HSE06 predicts that In1 N4 Sc1 Y2 in Cmmm (ε = -3% along [010], all other strain components zero) has a theoretical minimum vertical band gap of 1.800 eV, a strain energy per atom of 13.36 meV per atom and a uniaxial stress (tension positive) of -11.06 GPa. PBEsol predicts that HP-bismuth sesquioxide ((0001) biaxial strain, ε = -0.8%) has a theoretical minimum vertical band gap of 1.529 eV. Experimentally, unstrained Bi2O3 (β, tetragonal, P-421c) has a band gap of 2.58 eV. r2SCAN+rVV10 gives Se12 W1 Y6 in R-3 a theoretical minimum vertical band gap of 0.564 eV. HSE06 predicts that Bi1 Ga2 O8 Sb1 in Immm (in the In2BiSbO8 lattice) has a theoretical minimum vertical band gap of 0.432 eV. RS-DDH gives orthorhombic barium metatitanate (+3% shear deformation between [010] and [001]) a theoretical minimum vertical band gap of 4.323 eV. Experimentally, unstrained BaTiO3 (tetragonal, P4mm) has a smallest direct gap of 3.05 eV (single crystal, 298 K, from k^2 extrapolation, optical absorption edge). PBEsol gives the (11-20) surface plane of K1 O2 Sc1 in P6_3/mmc (8.0 Å slab) a theoretical minimum vertical band gap of 2.399 eV. r2SCAN predicts that Al3 Ga1 P2 Sb2 in Amm2 has a theoretical minimum vertical band gap of 0.826 eV. N12-SX predicts that Pt2 S2 Se4 Zr1 in P-3m1 has a theoretical minimum vertical band gap of 0.942 eV. HSE06 predicts that Ba2 C2 Te1 in C2/m has a theoretical minimum vertical band gap of 2.756 eV, an orientationally averaged effective hole mass (harmonic average) of 0.706 mₑ, a VRH shear modulus G of 10.45 GPa, a Hill Young's modulus EH of 28.41 GPa, an isotropic Poisson ratio (VRH) of 0.360 and a vL (polycrystal) of 3.245 km s⁻¹. r2SCAN+D4 predicts that SiO2 in P21/c (+0.75% biaxial strain in the (100) plane) has a theoretical minimum vertical band gap of 6.313 eV. Measurements on unstrained SiO2 (P42/mnm) find an optical gap of 8.75 eV (single crystal, 290 K, optical absorption threshold). r2SCAN predicts that Ge1 Ni2 Si1 Ti2 in R3m has a theoretical minimum vertical band gap of 1.204 eV. r2SCAN-L gives C4H6N4O3S2 in P-1 (at p = 4 GPa) a theoretical minimum vertical band gap of 3.197 eV. vdW-DF-cx+U predicts that As1 Ga1 Ni2 O6 in R3 (in the SbNi2GaO6 lattice) has a theoretical minimum vertical band gap of 1.527 eV. HSE06 gives InAl2N3 in I-4m2 (-3% uniaxial strain along [110]) a theoretical minimum vertical band gap of 2.884 eV. HSE06 gives Al3 Ga1 N7 Sc3 in R3m (under uniaxial strain of +2% in the [1-100] direction) a theoretical minimum vertical band gap of 3.106 eV. HSE06 gives Na1 Nb1 O6 Sr1 Ti1 in F-43m a theoretical minimum vertical band gap of 3.160 eV. RS-DDH predicts that antimonselite (diantimony triselenide) ((100) biaxial strain, ε = -1%) has a theoretical minimum vertical band gap of 1.294 eV. Measurements on unstrained Sb2Se3 (Pnma) find a smallest direct gap of 1.22 eV. HSE06 predicts that a free-standing 2D crystal of F8 Ge2 Zr1 in C2/m (2 ML) has a theoretical minimum vertical band gap of 5.909 eV. DD-RSH-CAM gives dizinc titanate (Zn2TiO4) in C2/m a theoretical minimum vertical band gap of 5.280 eV. As measured, Zn2TiO4 (cubic inverse spinel, Fd-3m) has an optical gap of 3.56 eV (direct Tauc plot, phase assigned within multiphase powder, diffuse reflectance Tauc plot). TPSS gives Ag1 Al1 Si1 Te4 in I-4 a theoretical minimum vertical band gap of 1.754 eV. RS-DDH gives Na2Cd2SSe2 in C2/m a theoretical minimum vertical band gap of 2.562 eV. r2SCAN predicts that N1 O2 Sr1 V1 in Ima2 (in the SrNbNO2 lattice) has a theoretical minimum vertical band gap of 1.592 eV. revTPSS gives post-aragonite SrCO3 in Pmmn a theoretical minimum vertical band gap of 5.011 eV. HSE06 gives As1 In5 Sb4 in I-4m2 (in the Ga5AsSb4 lattice) a theoretical minimum vertical band gap of 1.102 eV.